MEAM (force field) predicts that CoPd<sub>2</sub> (Immm) (+0.75% equibiaxial strain in (001)) has a volume of 13.5 Å³/atom. TM gives KHfCl3 (P63/mmc) a volume of 24.9 Å³/atom. r²SCAN+D3(BJ) predicts that HfTi<sub>2</sub>S<sub>5</sub>Se (P3m1) has a volume of 20.7 Å³/atom. MACE-MPA-0 (machine-learned potential) predicts that VMnFeSn (F-43m) has a volume of 13.6 Å³/atom. r²SCAN predicts that a random substitutional alloy of Y<sub>0.733</sub>Sr<sub>0.267</sub>Si (Cmcm) has a volume of 23.1 Å³/atom. optB86b-vdW gives ZnAs (zinc monoarsenide) (Pbca) a volume of 19.6 Å³/atom. In experiments on it, the volume is 19.46 Å³/atom (100 K, diffraction). HSE gives ordered Si<sub>0.5</sub>Sn<sub>0.5</sub> (P4<sub>1</sub>22) a volume of 26.8 Å³/atom. HSE predicts that Ti<sub>2</sub>WAl<sub>2</sub> (C2/m) (+2.4% equibiaxial strain in (001)) has a volume of 16.5 Å³/atom.